With SevenNet-0 (machine-learned potential), we obtain for AlIr3Mn3Ta3Tl2 [#44] an average volume per atom of 16.0 Å³ per atom. With r²SCAN, we obtain for CrPt3Si2 [#189] an average volume per atom of 14.6 Å³ per atom. As measured, unstrained CuAsS (Pnma) has a volume of 19.37 Å³/atom (diffraction). Calculations on CuAsS [P-3m1] (-0.8% biaxial strain in the (10-10) plane) with r²SCAN yield an average volume per atom of 19.1 Å³ per atom. With r²SCAN, we obtain for GaZnZr4 [#97] an average volume per atom of 20.1 Å³ per atom.